{"formula": "Cu2SiS3", "sg": "#36", "xc": "HISS+SOC", "computed band-gap energy [eV]": 2.76, "lab value": "Cu2SiS3 (Cc): band gap = 2.56 eV (powder)"}
{"formula": "NaLiPbGeCl6", "sg": "#146", "xc": "hybrid DFT (HSE06)", "computed band-gap energy [eV]": 4.75}
{"formula": "Dy2PCl2", "sg": "#164", "xc": "DFT (r2SCAN)", "remark": "4f levels left out", "computed band-gap energy [eV]": 0.00}
{"formula": "MnFe2Sn", "sg": "#225", "xc": "hybrid DFT (HSE06)", "remark": "not the ground state", "computed band-gap energy [eV]": 0.00}
{"formula": "ottemannite Sn2S3", "sg": "#62", "xc": "r2SCANh", "computed band-gap energy [eV]": 1.56, "lab value": "band gap = 1.1 eV (single crystal, XPS and inverse photoemission)"}
{"formula": "Ti2Co3NiSiGe3", "sg": "#1", "case": "+2% uniaxial strain along [100], other dimensions held", "xc": "r2SCAN+SOC", "computed band-gap energy [eV]": 0.00}
{"formula": "PbCdS2", "sg": "#12", "xc": "HISS+SOC", "computed band-gap energy [eV]": 1.59}
{"formula": "Ag10W3O14", "sg": "#3", "xc": "hybrid DFT (HSE06)", "computed band-gap energy [eV]": 1.62}
{"formula": "BiCu2AsS4", "sg": "#31", "xc": "hybrid DFT (HSE06)", "computed band-gap energy [eV]": 1.11}
{"formula": "RbMn4(PO4)3", "sg": "#58", "xc": "hybrid DFT (HSE06)", "computed band-gap energy [eV]": 4.71}
{"formula": "C11H16N2O5S", "sg": "#2", "xc": "hybrid DFT (HSE06)", "computed band-gap energy [eV]": 3.03}
{"formula": "FeC6Ge2N6", "sg": "#147", "case": "on the lattice of FeC6Sn2N6", "xc": "hybrid DFT (HSE06)", "computed band-gap energy [eV]": 5.11}
{"formula": "VH4O2I2", "sg": "#12", "xc": "DD-r2SCANH", "computed band-gap energy [eV]": 5.06}
{"formula": "Sn2HfPbO6", "sg": "#146", "xc": "SCAN", "computed band-gap energy [eV]": 1.15}
{"formula": "SnO2", "sg": "#62", "xc": "DFT (r2SCAN)", "computed band-gap energy [eV]": 2.24, "lab value": "SnO2 (tetragonal, P42/mnm): band gap = 3.54 eV (300 K)"}
{"formula": "CuO", "sg": "#12", "xc": "r2SCAN+U", "computed band-gap energy [eV]": 0.34}
{"formula": "C5H5NTe3", "sg": "#2", "case": "at 3 GPa", "xc": "DFT (LDA)", "remark": "doubtful: the gap is so narrow that the bands may be crossed or inverted", "computed band-gap energy [eV]": 0.04}
{"formula": "Ga2AlP3", "sg": "#156", "xc": "DFT (r2SCAN)", "computed band-gap energy [eV]": 1.88}
{"formula": "Y4MgMn3O12", "sg": "P-1", "xc": "r2SCAN+U", "computed band-gap energy [eV]": 0.45}
{"formula": "Hf4TiS5Se5", "sg": "P3m1", "case": "+2% biaxial strain in the (0001) plane, other dimensions held", "xc": "HSE06+D3(BJ)", "computed band-gap energy [eV]": 0.94}
{"formula": "WSCl4", "sg": "P-1", "case": "at 1.5 GPa", "xc": "HSE06+D3(BJ)", "computed band-gap energy [eV]": 2.63}
{"formula": "PbZr11N16", "sg": "#6", "xc": "DFT (r2SCAN)", "computed band-gap energy [eV]": 1.27}
{"formula": "Sc2IrAgAl4", "sg": "#38", "xc": "WC", "computed band-gap energy [eV]": 0.00}
{"formula": "CaCuNiO4", "sg": "#62", "xc": "DFT (r2SCAN)", "computed band-gap energy [eV]": 0.00}